fergusonite NdNbO4(010) deposited on cubic Si(110), coincidence cell 4 by r2SCAN+rVV10 with HSE06 band edges (remark: 4f levels left out) => valence offset (film less substrate) -3.72 eV, conduction offset (film less substrate) 0.353 eV
monoclinic Ba5Si (C2/m, #12) by r2SCAN => bulk modulus 10 GPa
orthorhombic Mg5Sb4 (Cmce, #64) by r2SCAN => theoretical band gap 0.00 eV
orthorhombic Ag2SiTe3 (Cmc21, #36) by r2SCAN+rVV10 => rms displacement along one axis at 298 K (Ag) 0.195 Å, rms displacement along one axis at 298 K (Si) 0.119 Å, rms displacement along one axis at 298 K (Te) 0.144 Å
CsZn4P2As (P4/mmm) by MS0 => energy of formation -0.29 eV/atom
orthorhombic YMg2Ag (Cmcm, #63) by r2SCAN => interband ε2 (3 eV) 3.9, interband ε2 (5 eV) 4.9
trigonal MnNpTiO6 (P-31c, #163) by r2SCAN+U => site moments (Mn) 4.30 μB, site moments (Np) 1.12 μB, site moments (Ti) 0.05 μB, site moments (O) -0.04 μB
monoclinic Ge2SeS (P21/m, #11) by HSE06 => theoretical least direct gap 1.57 eV; vs experiment: Ge2SeS (alloy, Pnma): smallest direct gap = 1.38 eV (polarised absorption and photoreflectance)